Computed values

Formula & Space group & Case & Functional & Computed band gap [eV] & measured \\
\hline
K2LaAcS4 & P2/m & - & HSE06 hybrid DFT & 3.6 & - \\
Ag1 Au3 Sr3 & C2/m & - & r2SCAN meta-GGA & 0.0 & - \\
Ca3 N4 U1 & P2/c & - & HSE06 hybrid DFT & 2.9 & - \\
simonite (TlHgAs$_3$S$_6$) & - & - & HSE06 hybrid DFT & 2.4 & - \\
Al1 Co1 Pt1 & P6$_3$/mmc & - & HSE06 hybrid DFT & 0.0 & - \\
Ba9 Ca17 O27 Sn1 & P3m1 & spin polarization neglected & r²SCAN0 & 2.8 & - \\
NF$_3$·HF & P$\bar{1}$ & - & r²SCAN+rVV10 & 7.0 & - \\
Cd2 Ge1 Se4 & I$\bar{4}$2m & (101) face, thickness t = 10.5 Å & HISS & 2.9 & - \\
Cs2CrCl4F2 & C2/m & - & HSE06 hybrid DFT & 1.9 & - \\
H2 Nb8 Sb1 Sn5 V10 & Pmmm & - & DFT (PBEsol) & 0.0 & - \\
C$_6$H$_6$ClCuNO$_3$ & P$\bar{1}$ & - & HSE06 hybrid DFT & 3.3 & - \\
Cu1 Pd1 Pt1 Ru1 & F$\bar{4}$3m & - & r2SCAN meta-GGA & 0.0 & - \\
C$_2$H$_6$Cd & P2$_1$/c & P = 4 GPa & HSE06+D3(BJ) & 4.9 & - \\
Cl4 La1 Ra1 & C2/c & - & HSE06 hybrid DFT & 0.0 & - \\
ordered Mg$_{0.5}$Zn$_{0.25}$Cd$_{0.25}$O & I$\bar{4}$ & - & SCAN+rVV10 & 2.0 & - \\
Cd2 Hg1 Se3 & Cc & -1.5% (001) biaxial strain & HSEsol & 0.9 & - \\
S3 Sr1 V1 & Cmc2$_1$ & - & HSE06 hybrid DFT & 1.9 & - \\
Cr3 Li3 O8 Si1 & R$\bar{3}$m & - & HSE06 hybrid DFT & 5.0 & - \\
CdIn2S4 & I-42m & +1.5% shear strain between [001] and [100] & PBE0+SOC & 3.0 & unstrained CdIn2S4 (thiospinel, Fd-3m): band gap 2.3 eV (powder, UV-vis/NIR diffuse reflectance) \\
Lu4Hf3O12 & P-1 & - & HSE06 hybrid DFT & 6.1 & - \\
Bi1 Br1 Cu6 O8 & Fm$\bar{3}$m & - & r²SCAN+U & 0.3 & - \\
Al1 Ge1 Te3 & P$\bar{3}$1m & - & HSE06 hybrid DFT & 1.7 & - \\
ordered NbTaAl$_{0.5}$Ga$_{0.5}$ & P$\bar{6}$m2 & 1/1 SL & r2SCAN meta-GGA & 0.0 & - \\
Be2 Ge1 Te4 & I$\bar{4}$ & - & HSE06 hybrid DFT & 0.5 & - \\